DFT results

Calculations on YbAu2In [Fm-3m] (+0.75% biaxial strain in the (111) plane) with DFT (PBEsol) (remark: 4f levels left out) yield a computed band gap of 0.0 eV.
Calculations on TiSi2C3 [#119] ((001) plane strained biaxially by +1%) with DFT (PBEsol) yield a volume of 11 Å³/atom.
Calculations on KCu2Se2 [#139] with optB88-vdW yield a computed band gap of 0.0 eV.
With DFT (PBEsol), we obtain for K [#229] a lattice constant a of 5.217 Å, a density of 0.914 g/cm³, a mean distance to the nearest neighbour of 4.518 Å, a shortest distance from K to its first shell of neighbours of 4.518 Å and a longest distance from K to its first shell of neighbours of 4.518 Å. In experiments on it, a = 5.31 Å (bcc) and the density is 860 kg/m³ (at STP).
With DFT (PBEsol), we obtain for rutile TiO2 a mean electronic relative permittivity of 7.957 and a long-wavelength refractive index (mean over directions) of 2.821. When TiO2 (P42/mnm) is measured, the electronic permittivity is 7.37 (rutile, weighted mean over directions) and the refractive index is 2.71 (rutile, pigment).
Calculations on Ni2Pd3Au2O8 [P-1] with r²SCAN+U yield a density of 7.68 g/cm³.
With DFT (PBEsol), we obtain for HfZrSiN3 [#107] a resistivity times mean free path, ρλ (along c) of 72.72 10⁻¹⁶ Ω m².
Calculations on CaMgGaN [#63] with the learned potential PET-MAD, at its own relaxed structure and not DFT's yield a volume in a learned potential, at its own relaxed structure of 17.82 Å³ per atom, a formation energy in a learned potential, at its own relaxed structures of -0.770 eV per atom and an energy above rivals in a learned potential, at its own relaxed structures of 68 meV per atom.
With PET-OMat-S (machine-learned potential), we obtain for Co2MoAl [#225] a lowest optical phonon at the zone centre (negative if imaginary) of 185.2 cm⁻¹.
With DFT (r2SCAN), we obtain for Zn3Al [#221] a net magnetic moment of 0.0 μB/atom.
With r²SCAN+rVV10, we obtain for NaOH·2H2O [#38] a strongest infrared line of 2685 cm⁻¹, a strength of the strongest infrared line of 5594 km/mol per formula unit, a strength per volume of all the infrared lines of 157.32 km/mol per Å³, a share of the strongest infrared line in the strength of all of 51 % and a highest vibration at Γ, without the longitudinal shift of 3764 cm⁻¹.
With DFT (r2SCAN), we obtain for Cr6IrSi [#200] a density of 8.52 g/cm³, an energy above competing phases of 160 meV/atom, a cohesive energy of 4.17 eV/atom and a states at Fermi level of 0.59 per eV per atom.
With r²SCAN+U, we obtain for La2MnFeO6 [#2] a formation energy of -2.9 eV/atom.
With r²SCAN+rVV10, we obtain for NaNi2S2 [#139] a largest atomic moment of 1.01 μB, a magnetisation of 0.00 T, a size of the spin polarisation at Fermi level of 0.0 % and a lead of parallel spins over the best other order of -6 meV per magnetic atom.
With DFT (LDA), we obtain for HfPdSi [F-43m] a volume of 18 Å³/atom. As measured, HfPdSi (Pnma) has a volume of 16.05 Å³/atom (diffraction).
With SevenNet-l3i5 (machine-learned potential), we obtain for NbRuCo2 [#123] a shear modulus (Hill average) of 38.88 GPa, a Young's modulus (Hill average) of 110.0 GPa, an elastic constant C11 of 306.4 GPa, an elastic constant C12 of 249.8 GPa, an elastic constant C13 of 164.8 GPa and an elastic constant C33 of 230.7 GPa.
Calculations on KMgAs [#129] with an optimally tuned hybrid (PBE-based) yield a tuned share of exact exchange at short range of 32.5 % and a spread of the Wannier function that it's tuned on of 3.13 Å².
With DFT (r2SCAN), we obtain for CrVO4-type AlPO4 a density of 3.50 g/cm³, an energy above competing phases of 55 meV/atom and a cohesive energy of 5.86 eV/atom. As measured, AlPO4 (P3121) has a density of 2.57 g/cm³ (printed as specific gravity).
Calculations on KNa3P6 [Fmm2] with r²SCAN+rVV10 yield a density of 2.11 g/cm³, an energy above competing phases of 41 meV/atom and a cohesive energy of 3.00 eV/atom.
Calculations on KAgTe [#129] with DFT (r2SCAN) yield a net magnetic moment of 0.0 μB/atom.
Calculations on alpha′-NaV2O5 with hybrid DFT (HSE06) yield a computed band gap of 1.6 eV. Experimentally, it has an optical gap of 0.9 eV (single crystal, 300 K, ellipsometry).
Calculations on orthorhombic RuB2 with DFT (PBEsol) yield an electron-phonon coupling constant λ of 0.397 and an electrons' mean free path at 300 K of 8.082 nm. Measurements on RuB2 (Pmmn) find an electron–phonon coupling constant of 0.37 (polycrystal, by McMillan's formula, McMillan formula).
Calculations on BaMn2O8 [#70] with r²SCAN+U yield a volume of 15 Å³/atom.
Calculations on Mo2SiP [#187] with DFT (r2SCAN) yield a lowest optical phonon at the zone centre (negative if imaginary) of 203.7 cm⁻¹, a resistivity from phonons at 300 K (in the basal plane) of 18.65 μΩ cm, a resistivity from phonons at 300 K (along c) of 16.01 μΩ cm, an electron-phonon coupling constant λ of 0.316 and an electrons' mean free path at 300 K of 7.684 nm.